r2SCAN meta-GGA gives CaMgSi (Pnma) a density of 2.24 g/cm^3, an energy relative to competing phases of -80 meV atom⁻¹ and an atomization energy per atom of 3.32 eV atom⁻¹.
r2SCAN meta-GGA gives Cd2GeSiO6 (R3) a density of 6.46 g/cm^3, an energy relative to competing phases of 87 meV atom⁻¹ and an atomization energy per atom of 4.69 eV atom⁻¹.
PET-MAD-S 1.6 (machine-learned potential) predicts that NbMoN$_{2}$ (P$\bar{3}$m1) has a lowest optical phonon frequency at Γ (imaginary shown as negative) of 162.7 cm⁻¹.
r2SCAN+rVV10 predicts that Na$_{2}$BiCuCl$_{6}$ (R3) has an E$_{form}$ of -1.5 eV atom⁻¹.
rev-vdW-DF2 predicts that a two-dimensional crystal of 3R-molybdenum ditelluride (2-layer-thick film) has an energy of cleavage of 0.4 J m⁻².
r2SCAN meta-GGA gives LiBeAs (Pnma) an electron effective mass m* of 0.51 m₀.
r2SCAN meta-GGA gives CeAg₄Bi (F-43m, #216) a mean atomic volume of 22 A^3/atom.
r2SCAN+rVV10 predicts that Ba$_{4}$Ge$_{4}$H (Pmm2) has a density of 5.33 g/cm^3, an atomization energy per atom of 3.75 eV atom⁻¹ and a Fermi-level density of states of 0.309 per eV per atom.
r2SCAN meta-GGA gives CaNiSi3 (P4mm) an E$_{form}$ of -0.3 eV atom⁻¹.
r2SCAN meta-GGA predicts that La$_{5}$PbBi$_{2}$ (Ama2) has a density of 7.82 g/cm^3, an energy relative to competing phases of 11 meV atom⁻¹, an atomization energy per atom of 4.30 eV atom⁻¹ and a Fermi-level density of states of 0.61 per eV per atom.
r2SCAN+U gives CuFe3O6 (C2/m) a density of 5.06 g/cm^3, an energy relative to competing phases of 183 meV atom⁻¹ and a Fermi-level density of states of 0.03 per eV per atom.
HSE06 hybrid DFT predicts that MgBeF$_{4}$ (I$\bar{4}$) has an E$_{form}$ of -3.5 eV atom⁻¹.
GGA-PBE predicts that Cs$_{2}$MgPb$_{4}$ (P2$_{1}$) (spin polarisation off) has an E$_{form}$ of -0.2 eV atom⁻¹.
SevenNet-0 (machine-learned potential) gives HfZrTi$_{2}$N$_{4}$ (P4mm) (remark: without LO-TO splitting) a highest-frequency Γ mode without LO–TO splitting of 606 cm⁻¹.
GGA-PBEsol gives MgZnTe$_{2}$ (P$\bar{4}$m2) (+2% equibiaxial strain in (001)) an ε(0) of 10.
r2SCAN+rVV10 gives NiBi$_{2}$ (Pmma) a mean atomic volume of 24 A^3/atom.
ΔSCF r2SCAN with transition dipole from the orbitals predicts that the neutral OV center in 3C-SiC under (+1.5, −0.5, 0)% strain has a radiative time constant τ$_{R}$ of 31.9 ns.
HSE06 hybrid DFT gives Na$_{5}$AlS$_{4}$ (P$\bar{4}$2m) an E$_{form}$ of -1.2 eV atom⁻¹.
r2SCAN meta-GGA predicts that Co$_{3}$SiH (I4/mcm) (remark: the magnetic order is undecided) has a net magnetic moment μ of 0.4 μ_B/atom.
PBE0 predicts that Li$_{2}$ZnTiH$_{8}$ (P$\bar{1}$) (under uniaxial strain of +3% in the [001] direction) has a theoretical E$_{g}$^dir of 3.113 eV.
PBE+D3(BJ) gives rock-salt barium sulphide (remark: without LO-TO splitting) a highest-frequency Γ mode without LO–TO splitting of 152 cm⁻¹. Measurements on it find a highest zone-centre phonon of 150 cm⁻¹ (infrared reflection TO mode).
r2SCAN meta-GGA predicts that Mn$_{18}$Al$_{24}$Pb$_{5}$ (P4/mmm) has a mean atomic volume of 16 A^3/atom.
r2SCAN meta-GGA predicts that Si$_{11}$N$_{12}$ (I$\bar{4}$3m) has a net magnetic moment μ of 0.0 μ_B/atom.
r2SCAN meta-GGA predicts that MnFe$_{2}$N (I4/mmm) has a density of 6.84 g/cm^3, an energy relative to competing phases of 52 meV atom⁻¹, an atomization energy per atom of 4.58 eV atom⁻¹ and a Fermi-level density of states of 0.36 per eV per atom.
PBEsol+DMFT at 600 K with a fixed double counting, paramagnetic predicts that Mn$_{3}$Al (I4/mmm) (double counting: fixed, kelvin: 600) has a gap in the paramagnetic DMFT spectral function of 0.0 eV, a largest long-lived local moment of the paramagnet along a single axis from dynamical mean-field theory of 2.8 μB and a largest instantaneous local magnetic moment along one axis from DMFT of 3.20 μB.
r2SCAN+rVV10 gives LiCaAs (Pnma) a net magnetic moment μ of 0.0 μ_B/atom.
r2SCAN meta-GGA gives Na$_{2}$ThSb$_{2}$ (P$\bar{3}$m1) a net magnetic moment μ of 0.0 μ_B/atom.
GGA-PBEsol gives AlB2P2As (I-4m2) (remark: doubtful) a mean high-frequency relative permittivity of 10.41, an average lattice thermal conductivity at 300 K of 109.8 W/(m·K), a 300 K lattice thermal conductivity (LTC) transverse to the c axis of 132.1 W/(m·K), an orientation-averaged phonon thermal conductivity at 300 K for isotopically pure material of 111.8 W/(m·K) and a zero-frequency electronic refractive index (directional average) of 3.227.
GGA-PBEsol predicts that Pt$_{2}$Be$_{2}$Si (P$\bar{3}$m1) has an E$_{form}$ of -0.5 eV atom⁻¹.
r2SCAN+rVV10 gives Tl2SiCl6 (Fm-3m) a density of 4.89 g/cm^3, an energy relative to competing phases of 33 meV atom⁻¹ and an atomization energy per atom of 3.27 eV atom⁻¹.
GGA-PBEsol predicts that alpha-boron suboxide has a mean atomic volume of 7 A^3/atom. As measured, it has a volume of 7.34 Å³/atom (diffraction).
PET-OMAD-S (machine-learned potential) predicts that beta-Sn (I41/amd) has an isotropic shear modulus μ (Hill approximation) of 11.78 GPa, a Young's modulus E in the Hill approximation of 32.96 GPa, a c$_{11}$ of 66.64 GPa, a c$_{12}$ of 63.56 GPa, a c$_{13}$ of 30.63 GPa and a c$_{33}$ of 103.7 GPa. In the lab, it shows a shear modulus of 19 GPa (single crystal), a Young's modulus of 50 GPa (293 K, annealed), a C11 of 72.3 GPa (β-Sn (white), 300 K), a C12 of 59.4 GPa (β-Sn (white), 300 K), a C13 of 44 GPa (single crystal, ultrasonic) and a C33 of 87 GPa (β (bct)).